Crystal, Space group, Case, experiment, Method, Result
CeCoSi2, Cmcm, -, -, GGA-PBE, theoretical band-gap energy 0.00 eV
CsSiTe3, Cc, -, -, G0W0 with spin-orbit coupling, theoretical band-gap energy 2.09 eV
W2B7, P-3m1, -, -, r²SCAN, density 9.66 g/cc; energy relative to the most stable decomposition products 12 meV per atom; cohesive energy per atom 6.85 eV per atom; total DOS at the Fermi energy 0.06 per eV per atom
Ba2MoO4, I4/mmm, -, -, "PBEsol+DMFT at 600 K, paramagnetic", "ratio of the DMFT effective mass to the band mass 2.4; linear specific-heat coefficient γ (DMFT, per f.u.) 18.2 mJ/(mol K²); largest equal-time local moment ⟨m_z²⟩^(1/2) from dynamical mean-field theory (DMFT) 1.95 μ_B; largest screened local moment along one axis from paramagnetic DMFT 1.1 μ_B; charge gap of the paramagnetic DMFT solution 0.0 eV"
zinc-blende AlP, F-43m, -, "smallest direct gap = 3.6 eV (cubic, 4.2 K, at Γ point)", GW (G0W0@LDA), theoretical smallest valence-to-conduction band gap at the same k-point 4.010 eV
HfZrO4, Pc, -0.8% equibiaxial strain in (001), -, HSE06@PBE, theoretical smallest valence-to-conduction band gap at the same k-point 6.212 eV
LiNbO3-type MgSnO3, -, -, -, r2SCAN+rVV10, net magnetization 0.00 μB per atom
Ba2Mg4BiAs3, Cm, -, -, PET-OMAD-S (machine-learned potential), atomic volume 28.2 Å^3/atom
AuCu3-type YIn3, Pm-3m, at 2 GPa, YIn3 (Pm-3m) at ambient pressure: volume = 24.33 Å³/atom (diffraction), PET-OMAD-S (machine-learned potential), atomic volume 23.0 Å^3/atom
CrN, P42/mmc, -, -, r²SCAN, net magnetization 0.00 μB per atom
BiHgF3, R3m, -, -, optB86b-vdW, density 8.09 g/cc; energy relative to the most stable decomposition products 154 meV per atom
TbTl, Cmcm, -, TbTl (Pm-3m): volume = 26.58 Å³/atom (diffraction), "PBEsol, at 300 K with vibrations", "finite-temperature volume V at 300 K (DFT-PBEsol, vibrations included) 28.02 Å^3/atom"
Ga2S3, Imm2, -, "Ga2S3 (γ, F-43m): electronic permittivity = 5.8 (298 K, infrared reflectivity)", GGA-PBEsol, high-frequency relative permittivity 6.30; frequency of the lowest-lying optic mode at the zone centre 77 cm⁻¹; highest zone-centre vibrational frequency including the LO shift 427 cm⁻¹; total hyperbolic bandwidth 137 cm⁻¹
GaSb, -, -, bulk modulus = 57 GPa (zincblende), GGA-PBEsol, bulk modulus B0 52 GPa
MgZnTi2O6, R3, -, -, r²SCAN, enthalpy of formation -2.95 eV per atom
CdMnO3, R-3, -, -, r2SCAN+U, maximum local magnetic moment 2.68 μ_B; spontaneous magnetization 0.62 T; E(lowest non-FM order) − E(FM) 2.4 meV per magnetic atom
CuGaGeTe4, I-4, -, -, HSE, theoretical direct gap Eg^dir 1.26 eV
AgCoF3, C2/c, -, -, r2SCAN+U, enthalpy of formation -1.89 eV per atom
Ce2B7C, Pmc21, -, -, GGA-PBE, enthalpy of formation -0.55 eV per atom
RhI2Cl, C2/m, -, -, "r2SCAN+rVV10, averaged at 300 K", average effective mass of holes 2.17 m₀
GeSi3, P-4m2, +1.2% equibiaxial strain in (110), -, PET-OMAD-S (machine-learned potential), atomic volume 20.9 Å^3/atom
Ba2OsH6, Fm-3m, -, -, r2SCAN+rVV10, density 6.09 g/cc; energy relative to the most stable decomposition products -204 meV per atom; cohesive energy per atom 3.66 eV per atom
Rb2Cu2TiS4, P42/mcm, -, -, r²SCAN, density 3.79 g/cc; energy relative to the most stable decomposition products -79 meV per atom; cohesive energy per atom 4.11 eV per atom
BiAu3S3, R3c, -, -, r²SCAN, shear modulus G 14 GPa; elastic modulus 38 GPa
Ga30In6N36:Sr, -, -, -, "HSE06 with charge correction, and PBE+U band edges corrected to HSE06", trap energy ET − EV 0.9406 eV
La3Ti2O7, I4/mmm, "double counting: following, kelvin: 600", -, "PBEsol+DMFT at 600 K, paramagnetic", "charge gap of the paramagnetic DMFT solution 0.0 eV; ratio of the DMFT effective mass to the band mass 1.4; linear specific-heat coefficient γ (DMFT, per f.u.) 18.1 mJ/(mol K²); largest screened local moment along one axis from paramagnetic DMFT 0.3 μ_B; largest equal-time local moment ⟨m_z²⟩^(1/2) from dynamical mean-field theory (DMFT) 1.35 μ_B"
BaPbW2O8, I-4, -, -, r²SCAN, theoretical direct gap Eg^dir 4.40 eV
L12 TaIr3, Pm-3m, -, -, SCAN, density of electronic states g(E) within roughly 0.2 eV on either side of the Fermi level 0.303 states/eV per atom; average band velocity magnitude at EF 6.869 10⁵ m/s
AlB2-type NbB2, -, -, Young's modulus = 630 GPa, PET-OMAD-S (machine-learned potential), G_VRH 184.2 GPa; polycrystalline Young's modulus (Hill) 444.5 GPa; single-crystal elastic constant C11 523.3 GPa; single-crystal elastic constant C12 99.28 GPa; single-crystal elastic constant C13 175.4 GPa; single-crystal elastic constant C33 344.6 GPa
NaBiTi2O6, P1, -, -, r²SCAN, net magnetization 0.00 μB per atom
Li2HfO3, C2/c, -, -, r²SCAN, shear modulus G 69 GPa; elastic modulus 173 GPa
ThAl4C4, I4/m, -, -, DFT-LDA, density 5.91 g/cc; total DOS at the Fermi energy 0.083 per eV per atom